Task: estimate the r²SCAN result for NbPSe [#71].
Answer: mean atomic volume 18 Å3/atom
Experiment gives NbPSe (Immm) a volume of 17.15 Å³/atom (diffraction).

Q: What does GFN1-xTB (tight binding) give for BeTe (beryllium telluride) [#216] (+2.25% equibiaxial strain in (001))?
A: The mean atomic volume is 22 Å3/atom.

Q: What does Stillinger-Weber (force field) give for ordered Cd0.5Hg0.5Te [#115]?
A: The mean atomic volume is 34 Å3/atom.

Q: What does PET-OMat-S (machine-learned potential) give for Li2YB2C [#139]?
A: The mean atomic volume is 13 Å3/atom.